Simulation summary

zincblende ZnS (No. 216), external pressure of 10 GPa | PBEsol (remark: doubtful) | isotropically averaged linear thermal expansion coefficient (TEC) at room temperature: 1.642 ppm/K [measured: ZnS (zincblende, F-43m) at ambient pressure: linear thermal expansion coefficient = 6.4 10⁻⁶/K (293 K)]
CsK3H4 (No. 221) | LDA | direction-averaged hole mass mh (harmonic mean): 0.664 m₀ | Hill-averaged shear modulus GH: 10.52 GPa | isotropic Young's modulus in the Voigt–Reuss–Hill (VRH) scheme: 25.84 GPa | maximum phonon frequency at Γ (simulation cell): 772.4 cm-1 | ΔE_mix vs. Fm-3m KH and Fm-3m CsH: 39.57 meV per atom | Poisson's ratio νH in the Hill approximation: 0.228
Li5Zr2 (No. 166) | PW91 | average DOS within approximately ±0.2 eV of the Fermi level: 0.747 states/eV per atom
CaMgHg (No. 62) | r2SCAN | spectral bandwidth of optical hyperbolicity: 0.00 eV | C* value in CIELAB colour space: 6 | perceptual lightness L*: 89 | CIELAB a*: -2 | color coordinate b*: 6 | minimum ħω_p over polarizations: 3.60 eV
rock-salt ZnO (Fm-3m) | optB88-vdW | E − EWZ: 75.18 meV per atom
Ba4Pb3O10 (No. 64) | HSE06 | computed smallest direct band-gap energy Eg,dir: 1.01 eV | computed band gap with SOC: 0.99 eV
BaRh2Sb (P63/mmc) | r2SCAN+rVV10 | ρ_calc: 7.93 g/cm3 | E_coh per atom: 4.76 eV per atom | electronic DOS g(EF): 0.509 per eV per atom
CaAlSiH (No. 156), -3% (0001) biaxial strain | revPBE+D3(BJ) | mean atomic volume: 15.6 Å³ per atom
KSrSb2O6 (No. 123) | r2SCAN | heat of formation: -1.98 eV per atom
YNi2P2 (No. 139) | PBEsol | e-ph-limited resistivity at room temperature, minimised over current direction: 12.32 μΩ-cm | ρ_max/ρ_min over crystal directions: 1.52 | electron-phonon resistivity at 77 K in the Ziman approximation: 1.94 μΩ-cm | temperature coefficient of the phonon-limited resistivity at room temperature: 0.39 % per K | Drude relaxation time at room temperature: 17.2 fs | plasma frequency (PBEsol): 4.22 eV
Li2AuGe (No. 216) | PBEsol with the coupling to phonons | linear specific heat coefficient: 3.53 mJ/(mol K²)
Fe2HfBr10 (No. 2) | r2SCAN+rVV10 | net magnetic moment μ: 0.00 Bohr magnetons per atom
YGaN2 (P3m1) | PET-OMat-S (machine-learned potential) | lowest optical-branch frequency at the BZ center (negative for an imaginary mode): 115.0 cm-1
rocksalt BaSe | PBE+D3(BJ) | mean atomic volume: 35.8 Å³ per atom [measured: volume = 35.94 Å³/atom (diffraction)]
Li2TlIn (No. 225) | PBEsol with the coupling to phonons | linear specific heat coefficient: 5.03 mJ/(mol K²)
Li5Nd4C (No. 107) | r2SCAN+rVV10 (remark: 4f moments left out; the magnetic order is undecided) | highest magnetic moment on any atom: 0.15 μB | magnetization: 0.06 T | Fermi-level spin polarization magnitude: 5 % | energy change from FM to the most stable non-FM ordering: -3.2 meV per magnetic atom
BaGaGeH (P3m1) | r2SCAN | mean atomic volume: 21.3 Å³ per atom
BaHgO2 (No. 194) | r2SCAN+rVV10 | heat of formation: -1.79 eV per atom
ZrBeB (P-6m2) | linear response in r2SCAN | λ: 0.41
CsSrLaWO6 (F-43m) | r2SCAN | heat of formation: -2.80 eV per atom
Na2CaO2 (No. 60) | r2SCAN | ρ_calc: 2.58 g/cm3 | E_hull (compound itself excluded from the hull): 138 meV per atom | E_coh per atom: 3.95 eV per atom
ZrNF (P4/nmm) | HSE06+D3 | computed smallest direct band-gap energy Eg,dir: 3.49 eV | ρ_calc: 5.35 g/cm3 | E_hull (compound itself excluded from the hull): 80 meV per atom
SbVSe4 (No. 10), sheet, number of layers: 1 | LDA | work function φ: 5.49 eV
gamma2-Mn5Al8 (No. 160) | r2SCAN | heat of formation: -0.24 eV per atom [measured: formation enthalpy = -40.8 kcal/mol (298 K)]
K2PtBr6 (No. 128) | r2SCAN+rVV10 | heat of formation: -1.15 eV per atom [measured: K2PtBr6 (Fm-3m): formation enthalpy = -1040 kJ/mol (single crystal, 298 K)]
MnCl3 (No. 70) | r2SCAN+U | computed smallest direct band-gap energy Eg,dir: 1.07 eV
HgZn3O4 (No. 15) | HSE06 | computed band gap: 2.32 eV
LiBiO3 (R-3c), on the lattice of LiNbO3 | PBEsol | direction-averaged hole mass mh (harmonic mean): 2.215 m₀
SC16 CuCl | r2SCAN | ρ_calc: 4.76 g/cm3 | E_coh per atom: 3.13 eV per atom [measured: CuCl (F-43m): cohesive energy = 143 kcal/mol; CuCl (phase not stated): density = 4.14 g/cm³ (cubic crystals)]
Sr2Ir2I (No. 187) | PBEsol | mean atomic volume: 28.6 Å³ per atom
CuI (No. 156), sheet, 3L | r2SCAN+D3(BJ) | cleavage energy Ecl: 0.29 J/m²
L12 TaCo3 (No. 221), under uniaxial strain of +2% in the [001] direction | PBE | mean atomic volume: 12.1 Å³ per atom [measured: unstrained TaCo3 (Pm-3m): volume = 12.36 Å³/atom (diffraction)]